1. CuSe [P4/nmm, No. 129], atomically thin sheet, 2 layers: PBE+D3(BJ) cleavage energy Ecl 0.78 J m-2
2. BiS₂Tl [R3̄m, No. 166]: r²SCAN+rVV10 average electron effective mass 0.20 mₑ
3. Li2AgUO4 [I4/mmm]: r²SCAN+U net magnetization 0.00 μB per atom
4. AuO₂Tl [Cmcm, No. 63]: DFT-r2SCAN (remark: or more) hole effective mass in the heaviest direction 50 mₑ
5. Sb₂SeTe₂ [Pm, No. 6], atomically thin sheet, 2 layers: MACE-MPA-0+D3(BJ) (machine-learned potential) cleavage energy Ecl 0.46 J m-2
6. BeClI [Immm, No. 71], temperature: 300, bands: hse06, carriers: holes, doping: 19: AMSET (r²SCAN's bands fitted to HSE06's, with spin-orbit coupling) relative contribution of polar optical phonons to hole scattering in the pure crystal at 300 K 50 %, polar optical phonon scattering rate of holes in the pure crystal at 300 K 47.0 per ps, Seebeck coefficient calculated with AMSET at 300 K and a hole concentration of 10¹⁹ cm⁻³ 366 μV K⁻¹
7. HMo₂N [I4₁/amd, No. 141]: DFT-PBEsol atomic volume 9.2 Å3/atom
8. GaAs, doped with 10^16.4 cm⁻³ Be, grown at 750 °C with anion share 0.5 and 10^−1 bar of hydrogen, annealed at 400 °C: r²SCAN log10 of the free hole concentration p in cm⁻³ 16.39, μ − μ_sat -1.48 eV
9. S₃ScTh [Cmcm, No. 63]: PBEsol, harmonic minimum PBEsol ω_opt at Γ (< 0 if imaginary) 76 cm⁻¹, highest Γ-point phonon frequency without LO-TO splitting (PBEsol) 372 cm⁻¹, PBEsol frequency of the softest cell-doubling mode (negative values denote imaginary modes) 29 cm⁻¹, PBEsol minimum phonon frequency ω_min (negative if imaginary, otherwise set to 0) 0 cm⁻¹, maximum phonon frequency (PBEsol) 374 cm⁻¹, centroid of the PBEsol phonon density of states 205 cm⁻¹
10. NbAs [I41md], at 2.5 GPa: DFT-PBEsol C44 94.46 GPa, VRH Poisson's ratio 0.278, polycrystalline P-wave velocity 6.227 km/s, polycrystalline transverse sound velocity 3.451 km/s, Debye characteristic temperature from elastic data 445.8 K; vs lab value: NbAs (Weyl semimetal phase, I41md) at ambient pressure: Debye temperature 450 K (single crystal, calorimetric, thermal relaxation calorimetry)
11. Sm2O3 [P-3m1]: DFT-HSE06 (remark: 4f levels left out) calculated Eg 5.48 eV; vs lab value: Sm2O3 (cubic bixbyite, Ia-3): band gap 4.81 eV (powder, diffuse reflectance)
12. CdHfO₃ [R32, No. 155]: DFT-PBE net magnetization 0.00 μB per atom
13. PtSnZn [F4̄3m, No. 216]: DFT (LDA) net magnetization 0.00 μB per atom
14. MnNiTe2 [R3m]: DFT (LDA) net magnetization 0.86 μB per atom
15. KPt₂Zn₂ [P3̄m1, No. 164]: DFT-r2SCAN crystallographic density Dx 8.08 g/cm³, decomposition energy (negative if stable) 405 meV per atom, E_coh per atom 3.13 eV atom⁻¹, density of states at the Fermi level 0.34 per eV per atom
16. Li2HPO4 [P21]: DFT-r2SCAN formation energy from the elements -2.24 eV atom⁻¹
17. AgAlPtRu [F4̄3m, No. 216]: DFT-PBEsol atomic volume 14.6 Å3/atom
18. CuLi₂Sn [F4̄3m, No. 216]: DFT-PBEsol (remark: without LO-TO splitting) ω_max(Γ) 394 cm⁻¹
19. CdTe₂Zn [P4̄m2, No. 115]: DFT-r2SCAN atomic volume 31.8 Å3/atom
20. AgO₃Te [P2₁/m, No. 11]: r²SCAN+rVV10 crystallographic density Dx 6.95 g/cm³, decomposition energy (negative if stable) -2 meV per atom, E_coh per atom 3.70 eV atom⁻¹
21. As₂MnSr₂ [Ibam, No. 72]: r²SCAN+rVV10 crystallographic density Dx 4.69 g/cm³, decomposition energy (negative if stable) -48 meV per atom, E_coh per atom 3.88 eV atom⁻¹
22. Al₃CoO₆ [R3, No. 146]: r²SCAN+U atomic volume 8.5 Å3/atom
23. ErGaMg [P6̄2m, No. 189]: DFT-r2SCAN atomic volume 21.8 Å3/atom
24. Mn2OCl2 [I-4m2]: r²SCAN+U largest atom-resolved magnetic moment 4.03 μ_B, saturation magnetic polarisation Js 0.00 T, energetic preference for ferromagnetism over the lowest-lying alternative ordering -117 meV per magnetic atom
25. Pr₃SbTe₃ [R3c, No. 161]: DFT-PBE (remark: 4f moments left out) net magnetization 0.00 μB per atom
26. AgScSe₂ [Pnma, No. 62]: r²SCAN+rVV10 crystallographic density Dx 6.02 g/cm³, decomposition energy (negative if stable) 22 meV per atom, E_coh per atom 4.46 eV atom⁻¹; vs lab value: AgScSe2 (orthorhombic, AgErSe2 type, P212121): density 5.33 g/cm³ (X-ray density)
27. Ge₂O₅Sr [P1̄, No. 2]: DFT-r2SCAN net magnetization 0.00 μB per atom
28. InN₄ScY₂ [Cm, No. 8]: DFT-PBE (remark: without LO-TO splitting) ω_max(Γ) 569 cm⁻¹
29. Mn₂O₁₂PrSb₃ [P3, No. 143]: r²SCAN+U (remark: 4f moments left out; the magnetic order is undecided) largest atom-resolved magnetic moment 4.24 μ_B, saturation magnetic polarisation Js 0.41 T, energetic preference for ferromagnetism over the lowest-lying alternative ordering 0.0 meV per magnetic atom
30. O₄PoPt [P2₁/c, No. 14]: r²SCAN+rVV10 crystallographic density Dx 9.97 g/cm³, decomposition energy (negative if stable) 25 meV per atom, E_coh per atom 4.22 eV atom⁻¹
31. LiS·H2O [C2/m]: DFT-r2SCAN calculated Eg 2.61 eV
32. C₃Si₂Ti [I4̄m2, No. 119], +1% biaxial strain in the (001) plane, other dimensions held: DFT-HSE06 calculated Eg 1.66 eV